DFT results

Formula; Symmetry; Case; Theory; Remark; Result; experimental value
LaAg9Zn3; P-1; neutral interstitial Zn (Zn_i), 26-atom cell; BEEF-vdW; -; density of states within about 0.4 eV of the Fermi level 0.384 states/eV per atom; -
Ba(PF6)2 (barium hexafluorophosphate); P1; -; r²SCAN+rVV10; -; "mean Bader basin volume (Ba) 22.9 Å³; mean Bader basin volume (P) 2.2 Å³; mean Bader basin volume (F) 13.6 Å³"; -
WCo3; P-6m2; -; r²SCAN; doubtful; volume 12.3 Å³ per atom; WCo3 (P63/mmc): volume 11.69 Å³/atom (diffraction)
SrMgPt2Al; I-4m2; -; r²SCAN; -; "electrons per atom (filled shells, Pt 5d) 9.3; band centre from the Fermi level (filled shells, Pt 5d) -3.42 eV; electrons per atom (filled shells, Al 3p) 2.4; band centre from the Fermi level (filled shells, Al 3p) -3.41 eV"; -